DFT results

Within r²SCAN, Sn2PtRhMg4 (P-6m2) is found to have a DOS at EF with SOC of 0.17 per eV per atom.
Within r²SCAN+rVV10, Th2GeSe (I41/amd) is found to have a crystallographic density Dx of 9.43 g/cm³, an energy above the convex hull of competing phases of -7 meV per atom, a cohesive energy of the solid of 6.27 eV/atom and a total DOS at the Fermi energy of 0.63 per eV per atom.
NiCoLaAs2 (I-4m2) (uniaxially strained by -1% along [001]) was studied in r²SCAN (remark: doubtful: it relaxed to a cell whose proportions differ from the given one's by over 8%), where its total magnetic moment per atom equals 0.36 μB per atom.
Within r²SCAN, Ba3Mg2 (P-3m1) is found to have a reflectance (λ = 450 nm) of 46 %, a reflectance (λ = 550 nm) of 47 %, a reflectance (λ = 633 nm) of 41 % and a reflectance (λ = 650 nm) of 42 %.
Within HSE06, the (100) facet of Na2KP3O9 (P-1) (terminated by O over KO2, from the bulk band edges) is found to have a VBM depth below vacuum of 7.97 eV.
Within HSE06, an iron dopant on a magnesium site (FeMg) in MgSiAsP (I2_12_12_1) is found to have a (+/0) defect level above the top of the valence band of 0.07 eV and a (+/0) defect level below the bottom of the conduction band of 1.82 eV.
Within GGA-PBEsol, CsK2TlCl4 (P2/m) is found to have an electron effective mass m* of 0.67 m₀.
Conduction electrons in CuNdOTe (P4/nmm) was studied in r²SCAN + spin-orbit coupling, where its Seebeck coefficient at 300 K and a carrier concentration of 1e+18 cm⁻³ equals -627 μV/K, its Seebeck coefficient at 300 K and a carrier concentration of 1e+19 cm⁻³ equals -429 μV/K, its Seebeck coefficient at 300 K and a carrier concentration of 1e+20 cm⁻³ equals -233 μV/K and its Seebeck coefficient at 300 K and a carrier concentration of 1e+21 cm⁻³ equals -77 μV/K.
SnAuSb (P4_222) was studied in r²SCAN, where its DOS within ~0.4 eV of EF equals 0.383 states/eV per atom.
Within r²SCAN+rVV10 shifted to the HSE06 gap, SrPb2Br6 (C2/m) is found to have a static refractive index n(0) of 2.06, an ε∞ of 4.24, a refractive index at 589 nm of 2.14, a Δn (long-wavelength limit) of 0.039, a double refraction for 589 nm light of 0.043 and a νd of 18.
Within HSE06, Nb2Cu3O8 (P-1) (remark: not the ground state) is found to have a maximum local spin moment of 0.738 Bohr magnetons. As measured, it has an ordered moment of 0.89 μB (triclinic, polar helicoidal magnetic phase, powder, for Cu, 1.6 K).
CeK3Sb2Te6 (C2/m) was studied in r²SCAN+rVV10, where its EFG tensor eigenvalue Vzz for Sb equals -1.67 ×10²¹ V/m², its EFG asymmetry parameter η at the Sb site equals 0.07, its magnitude of CQ(Sb) equals 21.9 MHz and its highest-frequency Sb NQR line equals 6.56 MHz.
Al3Cu10 (P6_3/m) was studied in r²SCAN, where its Fermi-level DOS projected onto Cu 3d orbitals (per eV per Cu atom) equals 0.11 and its Fermi-level DOS projected onto Al 3p orbitals (per eV per Al atom) equals 0.45.
Within r²SCAN, Cu2PdNi (P4/mmm) is found to have a closest Ni–Cu contact distance of 2.43 Å and a closest Pd–Cu contact distance of 2.58 Å.
Sn4In2Mg3 (C2/m) was studied in r²SCAN, where its Sn 5p PDOS per atom integrated over occupied states equals 2.9 and its barycentre of the filled part of the Sn 5p band referenced to the Fermi energy equals -3.08 eV.
Within PET-MAD-S 1.6 (machine-learned potential), Hg4CdTe5 (I-4m2) is found to have a C44 of 15.08 GPa, a Poisson's ratio (Hill) of 0.391, a longitudinal sound speed in the polycrystalline material of 2.613 km/s, a transverse acoustic velocity vT in polycrystalline form of 1.106 km/s and a Debye temperature from elastic wave velocities of 113.3 K.
A carbon dopant on a hafnium site (CHf) in polar orthorhombic hafnium(IV) oxide (Pca2_1) was studied in r²SCAN with HSE06 band edges (remark: further charges may be stable), where its ZPL position for hole capture by a center of charge -3 equals 4.76 eV, its reorganization energy for hole capture by the q = -3 defect equals 1.38 eV, its mean phonon energy Eph for capture of a hole by the -3 charge state equals 81 meV, its crossing-point barrier for nonradiative multiphonon hole capture by the center in charge state -3 equals 2.05 eV, its emission peak energy for radiative hole capture in charge state -3 equals 3.37 eV and its spectral width of the emission at T = 300 K (h⁺ capture, initial q = -3) equals 0.82 eV.
Within r²SCAN+U with the gap of HSE06, with independent particles, Ni2GeO4 (Fd-3m) is found to have an extinction coefficient κ of the film at a wavelength of 248 nm of 0.10 and a n_film(248 nm) of 2.53.
Within r²SCAN+U, RhFeSr3O7 (I4mm) is found to have a formation enthalpy of -2.26 eV/atom.
Ni9ZnO10 (P-1) was studied in r²SCAN+DMFT at 600 K, where its proportion of the DMFT states at the poorer bandgap edge belonging to one kind of magnetic ion equals 0.00 %.
SnNa2TeO6 (P2_1/c) (for T = 600 K) was studied in r²SCAN, where its lattice contribution to the thermal conductivity equals 3.2 W m-1 K-1, its kL (no isotope scattering) equals 3.2 W m-1 K-1, its lattice thermal conductivity at a grain size of 100 nm equals 2.8 W m-1 K-1, its lattice thermal diffusivity equals 0.96 mm²/s, its volumetric heat capacity at constant volume equals 3.37 MJ/(m³ K) and its specific-heat-weighted anharmonic phonon linewidth in percent of frequency equals 4.5.
Within r²SCAN+rVV10, platinum(IV) selenide (PtSe2) (R-3m) (for T = 600 K) is found to have a v_median of heat carriers along the axis of smallest κ of 0.70 km/s and a median relaxation time τ of the heat carriers in the most thermally resistive direction of 32 ps.
Within r²SCAN, Au3Sb2 (Ibam) is found to have a plasma energy of 5.83 eV, a r.m.s. Fermi speed of 8.39 ×10⁵ m/s, an interconnect figure of merit ρλ of 12.8 ×10⁻¹⁶ Ω m², a minimum plasma frequency of 4.76 eV, a largest intraband plasma frequency of 6.92 eV and a ρ0λ along the best axis of 9.47 ×10⁻¹⁶ Ω m².
CaRa2C6O6N6 (R-3) was studied in r²SCAN shifted to the HSE06 gap, where its static refractive index n(0) equals 1.82, its ε∞ equals 3.32, its refractive index at 589 nm equals 1.85, its Δn (long-wavelength limit) equals 0.303, its double refraction for 589 nm light equals 0.328 and its νd equals 38.